{"compound": "GaSe", "system": "sheet, two layers, turned 180°, Se over a hollow", "method": "rev-vdW-DF2", "calculated lowest direct bandgap [eV]": 1.387}
{"compound": "(100) ordered CdSe0.5S0.5 surface", "space_group": "Pmn21", "system": "t_film = 4.3 Å", "method": "RPBE", "calculated lowest direct bandgap [eV]": 2.066}
{"compound": "Bi2O2S (bismuth oxysulphide)", "space_group": "I4/mmm", "system": "(100)-oriented surface, t_film = 3.8 Å", "method": "HSE03", "calculated lowest direct bandgap [eV]": 2.358}
{"compound": "c-boron nitride", "system": "+2% (110) biaxial strain", "method": "PBE", "calculated lowest direct bandgap [eV]": 8.254, "experiment": "BN (hexagonal layered, P63/mmc): smallest direct gap 6.36 eV (film, 300 K, photocurrent excitation spectroscopy)"}
{"compound": "BeLiP", "space_group": "P4/nmm", "method": "LDA", "calculated lowest direct bandgap [eV]": 1.533}
{"compound": "Ga3P2As", "space_group": "Cm", "method": "PBE+D3(BJ)", "calculated lowest direct bandgap [eV]": 1.267}
{"compound": "NaInO2", "space_group": "R-3m", "system": "-0.75% uniaxial strain along [0001]", "method": "PBE+D3(BJ)", "calculated lowest direct bandgap [eV]": 2.195, "experiment": "unstrained NaInO2 (R-3m): band gap 3.9 eV (powder)"}
{"compound": "α-gallia", "space_group": "R-3c", "system": "-2.4% (0001) biaxial strain", "method": "HSE06@PBE", "calculated lowest direct bandgap [eV]": 5.052, "experiment": "unstrained Ga2O3 (corundum, R-3c): smallest direct gap 5.32 eV"}
{"compound": "Pb2HgTe3", "space_group": "P-3m1", "method": "mBJ", "remark": "doubtful: the gap is so narrow that the bands may be crossed or inverted", "calculated lowest direct bandgap [eV]": 0.897}
{"compound": "ordered AlP0.8As0.2", "space_group": "I-4", "method": "PBE", "calculated lowest direct bandgap [eV]": 1.980}
{"compound": "GaAlYLaO6", "space_group": "R3", "system": "under biaxial strain of +3% in the (0001) plane, other dimensions fixed", "method": "PBE", "calculated lowest direct bandgap [eV]": 3.690}
{"compound": "Na3As-type trisodium antimonide", "system": "uniaxially strained by +3% along [1-100], zero transverse strain", "method": "LDA", "calculated lowest direct bandgap [eV]": 0.279, "experiment": "Na3Sb (hexagonal, P63/mmc): band gap 1.1 eV (n-type photocathode)"}